DFT results

## NaSbF6 [No. 225]
the RPA on the volume (on PBEsol's orbitals) results
volume by the RPA: 17.99 Å³ per atom
experiment: volume 17.13 Å³/atom (diffraction)

## Ti3BeN [No. 63]
r²SCAN results
net magnetic moment: 0.00 μB per atom

## Mg2HgSSe2 [I-4m2]
GGA-PBEsol results
lowest optical phonon at the zone centre (negative if imaginary): 32.72 cm⁻¹

## HgAs2O6 [No. 193]
r²SCAN results
hole mass in the heaviest direction: 19.83 mₑ
holes' distance to the next band at their edge: 0.00 eV
electrons' least distance to the next band, among the states near their edge: 2.34 eV
holes' least distance to the next band, among the states near their edge: 0.00 eV
distance from the electrons' edge to the other spin's: 0.00 eV
distance from the holes' edge to the other spin's: 0.00 eV

## LuMn2Si2 [No. 139]
r²SCAN results
volume: 15.2 Å³ per atom

## RuIr2B2 [No. 160], spin-unpolarized
r²SCAN results
density: 15.08 g/cm³
cohesive energy: 6.81 eV/atom
states at Fermi level: 0.56 per eV per atom

## zinc-blende SiC, under biaxial strain of -0.5% in the (001) plane
GFN1-xTB (tight binding) results
theoretical smallest direct gap: 3.835 eV
experiment: unstrained SiC (3C, F-43m): smallest direct gap 6.0 eV (298 K)

## ordered Hf0.5Ti0.5S2 [No. 10], nanosheet, 1-layer
r2SCAN+D3(BJ) results
formation energy: -1.64 eV per atom

## Y6Co6Ni16Al [No. 225]
r²SCAN results
net magnetic moment: 0.46 μB per atom

## MoSnSi [No. 153], under biaxial strain of -2% in the (0001) plane
GGA-PBEsol results
lowest optical phonon at the zone centre (negative if imaginary): 105.4 cm⁻¹

## NaMnFeH7 [No. 160]
GGA-PBE results
largest atomic moment: 3.40 μB
magnetisation: 0.00 T
lead of parallel spins over the best other order: -4 meV per magnetic atom

## NiZrTiN2 [No. 107]
r²SCAN results
density: 6.74 g/cm³
energy above competing phases: 96 meV/atom
cohesive energy: 6.38 eV/atom
states at Fermi level: 0.48 per eV per atom

## Tl3PO4 [No. 173]
r2SCAN, of the electrons alone, at long wavelengths results
refractive index: 2.066
birefringence: 0.056

## InOCl [Pmmn], gap: own, wavelength: 2000, thickness: 500
r2SCAN+rVV10 results
theoretical height of the onset of absorption above the band gap: 0.55 eV
theoretical Kane energy of the transition across the least direct gap: 0.44 eV
spread of the onset of absorption between polarisations: 0.12 eV
absorption coefficient at 2000 nm: 0.00 per μm
limiting solar efficiency of a film 500 nm thick: 0.9 %
refractive index at 2000 nm: 1.92

## ordered Si0.5Sn0.5 [No. 166]
GGA-PBEsol results
density: 4.568 g/cm³
mean distance to the nearest neighbour: 2.539 Å
lattice constant a: 4.175 Å
lattice constant c: 21.21 Å
mean distance from the Sn site to its 4 nearest neighbours: 2.688 Å

## ZnS [No. 194]
HSE results
theoretical smallest direct gap: 3.149 eV
experiment: ZnS (zincblende, F-43m): band gap 3.8 eV (direct)

## HfTaIr6 [No. 123]
r²SCAN results
density: 20.85 g/cm³
energy above competing phases: -5 meV/atom
cohesive energy: 7.95 eV/atom
states at Fermi level: 0.47 per eV per atom

## GeSbTe [No. 156]
r2SCAN+D4 results
density: 6.12 g/cm³
energy above competing phases: 47 meV/atom

## W2Ni [No. 139]
RPBE results
density of states within about 0.2 eV of the Fermi level: 1.396 states/eV per atom
mean Fermi velocity: 1.986 10⁵ m/s

## NiFeO(PO4) [No. 62]
r2SCAN+U results
largest atomic moment: 3.90 μB
magnetisation: 0.00 T
lead of parallel spins over the best other order: -69 meV per magnetic atom

## LaCuOSe [No. 129], (100) surface, 8.0 Å thin film
vdW-DF-C09 results
surface electron affinity: 2.27 eV

## AcSb2O4I [No. 38]
r2SCAN+rVV10 results
density: 6.74 g/cm³
energy above competing phases: 54 meV/atom
cohesive energy: 4.80 eV/atom

## CsLaHf2S6 [No. 12]
r²SCAN results
density: 4.10 g/cm³
cohesive energy: 5.48 eV/atom

## InAl2N3 [No. 156], under biaxial strain of +3% in the (0001) plane
PBE+D3 results
theoretical smallest direct gap: 1.263 eV

## YAlN2 [No. 156]
MACE-MPA-0 (machine-learned potential) results
formation energy: -1.27 eV per atom

## BeAl2SiAs4 [No. 121]
HSE results
theoretical band gap: 1.79 eV

## GaBi [No. 221]
GGA-PBEsol results
density of states within about 0.2 eV of the Fermi level: 0.545 states/eV per atom

## L21 ScPt2In
GGA-PBEsol results
lowest optical phonon at the zone centre (negative if imaginary): 65.67 cm⁻¹

## 2H-WSe2
r2SCAN, averaged at 300 K results
mean hole mass: 0.93 mₑ
experiment: WSe2 (monolayer, P63/mmc): hole mass 0.45 m_e (monolayer, temperature dependence of Shubnikov-de Haas oscillation amplitude)

## pyrite-type AuSb2, under 8 GPa
GGA-PBE results
volume: 23.8 Å³ per atom
experiment: AuSb2 (Pa-3) at ambient pressure: volume 24.60 Å³/atom (diffraction)

## LaY2Ge [No. 63]
r²SCAN results
density: 5.35 g/cm³
energy above competing phases: 54 meV/atom
cohesive energy: 4.58 eV/atom
states at Fermi level: 0.76 per eV per atom

## ThUAs2 [No. 123]
r²SCAN results
volume: 26.8 Å³ per atom